r²SCAN run on cubic Co4Fe3Sc in Im-3m, no. 229, (310) surface finished: surface energy = 2.53 J m⁻²
r²SCAN run on monoclinic Ir2Y5 in C2/c, no. 15 finished: atomic volume = 26.4 Å3/atom
r²SCAN run on tetragonal La5Ca in P4/mmm, no. 123, (110) surface, 7.7 Å film finished: workfunction = 2.81 eV
r²SCAN run on orthorhombic AlCa2Si2 in Immm, no. 71 finished: closest Si–Si contact distance = 2.43 Å, nearest-neighbour Al–Si distance = 2.63 Å, nearest-neighbour Ca–Si distance = 3.08 Å
HSE06 + SOC run on rhombohedral CaBaTe2 in R-3m, no. 166, electron transport finished: maximum power factor per unit relaxation time (PF/τ) at room temperature = 10 ×10¹⁰ W/(m K² s), maximum power factor per unit relaxation time (PF/τ) at 600 K = 28 ×10¹⁰ W/(m K² s), maximum power factor per unit relaxation time (PF/τ) at 900 K = 50 ×10¹⁰ W/(m K² s)
r²SCAN run on orthorhombic NaBOB in Cmcm, no. 63 finished: nearest-neighbour C–O distance = 1.21 Å, nearest-neighbour B–O distance = 1.47 Å, nearest-neighbour Na–O distance = 2.47 Å
r2SCAN with HSE06 band edges run on hexagonal calcium chloride hydroxide in P6_3mc, no. 186, F_O, in the growth that favours it most finished: ΔEf(q = +1) with the Fermi energy at the VBM = -1.40 eV, ΔEf(q = 0) with the Fermi energy at the VBM = 3.25 eV, ΔEf(q = -1) with the Fermi energy at the VBM = 6.64 eV
r2SCAN + SOC run on monoclinic Ag(C4H4N2)(NO2) in C2/c, no. 15, positive charge carriers (holes) finished: maximum power factor per unit relaxation time (PF/τ) at room temperature = 8.2 ×10¹⁰ W/(m K² s), maximum power factor per unit relaxation time (PF/τ) at 600 K = 12 ×10¹⁰ W/(m K² s), maximum power factor per unit relaxation time (PF/τ) at 900 K = 12 ×10¹⁰ W/(m K² s)
r2SCAN with HSE06 band edges run on monoclinic Ba3Si4P6 in P2_1/m, no. 11, V_P, site 4f at 0.29 0.0 0.18 finished: donor level (+1/0) above Ev = 1.07 eV, donor level (+1/0) below Ec = 0.01 eV
HSE06 run on tetragonal Ca2OTe in P4/nmm, no. 129 finished: high-frequency relative permittivity = 4.98, optical index n = 2.23, Δn = 0.107, sub-gap reflectivity R = 0.145, electronic part of the polarisability (αel) = 12.5 Å³ per formula unit
r2SCAN + SOC run on monoclinic CuSrSbOSe2 in P2_1/m, no. 11 (remark: The undoped crystal's own electrons and holes change the coefficient by 10 μV/K or more up to 10¹⁸ per cm³ at 900 K, and the second set's often at heavier doping and lower temperature too. Those values hang on the gap, and on giving electrons and holes the same relaxation time. r2SCAN usually makes a gap too narrow. HSE06 gives these bands a gap of 1.78 eV) finished: intrinsic conductivity per unit relaxation time (σ/τ) along the best-conducting principal axis at T = 600 K = 0.00040 ×10¹⁸ per Ω m s, intrinsic conductivity per unit relaxation time (σ/τ) along the best-conducting principal axis at T = 900 K = 0.031 ×10¹⁸ per Ω m s, second-largest eigenvalue of the σ/τ tensor at zero doping and 600 K = 5.9e-05 ×10¹⁸ per Ω m s, second-largest eigenvalue of the σ/τ tensor at zero doping and 900 K = 0.0044 ×10¹⁸ per Ω m s, σ3/τ (undoped, 600 K) = 7.8e-06 ×10¹⁸ per Ω m s
rVV10 run on Ti2Re2S7Te in Pm, on the lattice of W2Re2S7Te finished: DOS within ~0.4 eV of EF = 0.364 states/eV per atom, shear modulus (VRH average) = 26.61 GPa, polycrystalline Young's modulus (Hill) = 68.07 GPa, Poisson's ratio νH in the Hill approximation = 0.279
r²SCAN run on orthorhombic lanthanum yttrium sulfide in Pnma, no. 62 finished: K/G = 2.15, speed of longitudinal sound waves = 5.32 km s⁻¹, shear sound velocity = 2.85 km s⁻¹, average elastic wave velocity vm = 3.18 km s⁻¹, Debye temperature = 331 K, minimum phonon thermal conductivity = 0.75 W m⁻¹ K⁻¹
r²SCAN run on rhombohedral Zn3RuSc2 in R-3m, no. 166, (11-23) surface finished: workfunction = 3.82 eV
LDA run on Mg3NiAu2 in P4/mmm finished: formation energy = -0.46 eV atom⁻¹
r2SCAN+rVV10 run on BaDyCuTe3 in Cmcm, at 300 K finished: lattice thermal conductivity κL of an individual 100 nm crystallite along the a axis = 1.9 W m⁻¹ K⁻¹, lattice thermal conductivity along the b axis within a single 100 nm grain = 0.66 W m⁻¹ K⁻¹, lattice thermal conductivity κL of an individual 100 nm crystallite along the c axis = 1.1 W m⁻¹ K⁻¹
r2SCAN+rVV10 run on C14H14Br4O5 in P-1 finished: average partial charge on carbon by Bader partitioning = 0.15 e, average partial charge on hydrogen by Bader partitioning = 0.31 e, average partial charge on oxygen by Bader partitioning = -1.22 e, average partial charge on bromine by Bader partitioning = -0.09 e
r2SCAN+rVV10 run on monoclinic copper sulphate in P2_1/m, no. 11, at 300 K finished: force from third-order IFCs as % of that from second-order IFCs at classical thermal displacements = 15, 4ph percentage of the scattering rate of heat-carrying modes = 19, coherences' conductivity κC as a percentage of total lattice thermal conductivity = 14
r²SCAN run on orthorhombic IrCaGe2 in Cmcm, no. 63 finished: spectral position of the reflectivity minimum = 410 nm, R at the reflectance dip = 35 %
HSE06 run on Sr2SnO4 in P42/ncm, +3.6% biaxial strain in the (001) plane finished: theoretical electronic band gap = 4.14 eV [observed: unstrained Sr2SnO4 (Cmce): optical gap = 4.6 eV (roughly, at an unstated temperature, by optical absorption)]
r2SCAN shifted to the HSE06 gap run on monoclinic Ag5DyBa2S6 in C2/m, no. 12 (remark: 4f levels left out) finished: theoretical energy difference ΔE (absorption onset minus band gap) = 0.26 eV, direct optical absorption onset E_onset at 10 μm⁻¹ = 3.25 eV, direct absorption coefficient at 589 nm = 0.00 per μm, ideal solar conversion efficiency of a 0.5 micron thick PV cell without phonon-assisted absorption = 10.3 %
r2SCAN+rVV10 run on monoclinic RhAgTe4 in P2/m, no. 10 finished: optical dielectric constant (real part, 633 nm) = 2.0, absorptive part ε2 of the complex permittivity for 633 nm light = 20
a Pourbaix diagram (r2SCAN+rVV10, with tabulated energies of ions and oxides) run on rhombohedral Al2MgTe4 in R-3m, no. 166, pH: 7 finished: thermodynamic driving force for aqueous decomposition at pH 7 and a potential of 1.23 V = 4.64 eV atom⁻¹, proportion of atoms other than O and H forming aqueous or gaseous species at 1.23 V and pH 7 = 71 %, volume ratio of oxygen-containing solid products to the parent phase at pH 7 and 1.23 V = 0.4
r2SCAN+rVV10 run on monoclinic BiBr2Cl in C2/m, no. 12 finished: energy above the hull (EAH) = 13 meV atom⁻¹, cohesive energy Ec = 2.64 eV atom⁻¹, density = 4.92 g/cm3, formation energy per atom including spin-orbit coupling = -0.841 eV atom⁻¹
r²SCAN run on tetragonal Ta2ThLa2N6 in I4/mmm, no. 139 finished: formation energy = -1.67 eV atom⁻¹
HSE06 run on monoclinic PaI3Br in C2/m, no. 12 finished: theoretical minimum direct band gap = 2.75 eV
r2SCAN+rVV10 run on monoclinic C13H8Cu2N3O4 in Cc, no. 9 finished: electron occupation of the 3d subshell per copper atom = 9.4, Cu 3d-band center vs. VBM (occupied states) = -1.78 eV, electron occupation of the 2p subshell per carbon atom = 2.4, C 2p-band center vs. VBM (occupied states) = -5.53 eV, electron occupation of the 2p subshell per oxygen atom = 4.7, O 2p-band center vs. VBM (occupied states) = -4.19 eV
rVV10 run on monoclinic In2CuCl4 in C2/m, no. 12 finished: DOS within ~0.2 eV of EF = 0.495 states/eV per atom, shear modulus (VRH average) = 6.74 GPa, polycrystalline Young's modulus (Hill) = 18.46 GPa, Poisson's ratio νH in the Hill approximation = 0.369
HSE06 run on orthorhombic K8P2Po in Immm, no. 71 finished: theoretical electronic band gap = 1.04 eV
LDA run on cubic CoIr3 in Pm-3m, no. 221 finished: min. optical phonon freq. at Γ (imag. as negative) = 116.3 cm⁻¹
HSE06 run on monoclinic HgZnMg2Se4 in Cm, no. 8, +1% uniaxial strain along [100] finished: theoretical lowest direct band-gap energy E_dir = 1.940 eV, strain energy per atom = 0.539 meV atom⁻¹, uniaxial stress (tension positive) = 0.665 GPa
r²SCAN run on orthorhombic MnCa2P2 in Ibam, no. 72 finished: largest magnetic moment from the spin density integrated over an atomic sphere = 3.70 μ_B